CsIBr (Cm, monoclinic)
functional: DFT-HSE06
computed band gap: 2.09 eV

BN (Amm2, orthorhombic)
functional: DFT-HSE06
volume: 7.9 Å³/atom
lab value: BN (F-43m): volume = 5.91 Å³/atom (diffraction)

InRbO2 (R-3m, rhombohedral)
functional: r2SCAN+D4
mean electron mass: 0.30 m_e

SnInTlCl6 (P312, trigonal)
functional: r2SCAN+rVV10
distance to the next valence band: 0.87 eV

PaNa5O5 (C2/m, monoclinic)
functional: DFT-r2SCAN
field gradient Vzz (Pa): 15.4 ×10²¹ V/m²
field gradient's asymmetry (Pa): 0.58

TaTl3S4 (I-43m, cubic)
functional: SOGGA11
lowest optical phonon at the zone centre (negative if imaginary): -70.25 cm⁻¹

aluminate sodalite Al6Cd4O12Te, electron transport
functional: r2SCAN + SOC
Seebeck coefficient at 600 K (doping 1e+18 per cm³): -449 μV/K
Seebeck coefficient at 600 K (doping 1e+19 per cm³): -255 μV/K
Seebeck coefficient at 600 K (doping 1e+20 per cm³): -95 μV/K

MoPa2 (I4/mmm, tetragonal), (102) facet
functional: DFT-r2SCAN
surface energy: 1.77 J/m2

alpha-quartz GeO2 (P3121, trigonal)
functional: DFT-r2SCAN
mean Bader charge (Ge): 2.55 e
mean Bader charge (O): -1.28 e

Ga2TeSe4 (I4/m, tetragonal)
functional: r2SCAN+rVV10
nearest neighbours (Ga–Se): 2.43 Å
nearest neighbours (Te–Se): 2.83 Å

C7H16B9N (Cc)
functional: DFT-HSE06
computed band gap: 3.45 eV

Mg2(BO3)F (Pnma), (210) surface, ending in O2F over O
functional: DFT-r2SCAN
surface energy: 0.83 J/m2